DFT results

| crystal | space group | system | functional | remark | result | expt. |
|---|---|---|---|---|---|---|
| BaGa5Pt2 | Immm, no. 71 | - | r2SCAN | - | plasma energy ħω_p 4.86 eV; rms electron group velocity at EF 8.07 ×10⁵ m/s; bulk resistivity × electron mean free path 18.0 ×10⁻¹⁶ Ω m²; plasma frequency along the direction where it is lowest 3.98 eV; ωp,max 5.65 eV; product of resistivity and electron mean free path along the most favourable axis 13.5 ×10⁻¹⁶ Ω m² | - |
| silver monofluoride (AgF) | P63/mmc, no. 194 | n-type carriers | r²SCAN with spin–orbit coupling | The undoped crystal's own electrons and holes change the coefficient by 10 μV/K or more up to 10¹⁹ per cm³ at 300 K, up to 10¹⁹ at 600 K and up to 10²⁰ at 900 K, and the second set's often at heavier doping and lower temperature too. Those values hang on the gap, and on giving electrons and holes the same relaxation time. r2SCAN usually makes a gap too narrow. HSE06 gives these bands a gap of 1.43 eV | S at carrier concentration 1e+18 cm⁻³ and T = 300 K -183 uV/K; S at carrier concentration 1e+19 cm⁻³ and T = 300 K -180 uV/K; S at carrier concentration 1e+20 cm⁻³ and T = 300 K -59 uV/K | - |
| HgNa2Se2 | I4/mmm, no. 139 | - | r2SCAN | - | E_f -0.88 eV/atom | - |
| elpasolite-type AgCs2F6K | - | - | HSEsol | - | volume 19.0 A^3/atom | volume = 19.31 Å³/atom (diffraction) |
| ordered SrTe0.5Se0.25S0.25 | P2/m, no. 10 | - | r²SCAN+rVV10 | - | density of states effective mass for electrons 0.82 mₑ; conduction band effective density of states Nc at 300 K 1.9e+19 cm^-3; CB1–CB2 separation 0.01 eV; mh 0.73 mₑ; m*_DOS,h 1.0 mₑ; effective density of states in the valence band at 300 K 2.6e+19 cm^-3 | - |
| AsCdGaO | R3m, no. 160 | - | HSE06 | - | calculated electronic band gap 0.00 eV | - |
| AsLa6P4 | Cmcm, no. 63 | - | r²SCAN+rVV10 | - | bulk elastic modulus 66 GPa | - |
| ordered SrPd2In1.5Ga0.5 | P-4m2, no. 115 | - | r2SCAN | - | Pd 4d electron count per atom (filled states) 9.4; occupied Pd 4d band centre relative to EF -3.10 eV; In 5s electron count per atom (filled states) 1.3; occupied In 5s band centre relative to EF -5.73 eV; In 5p electron count per atom (filled states) 2.2; occupied In 5p band centre relative to EF -2.46 eV | - |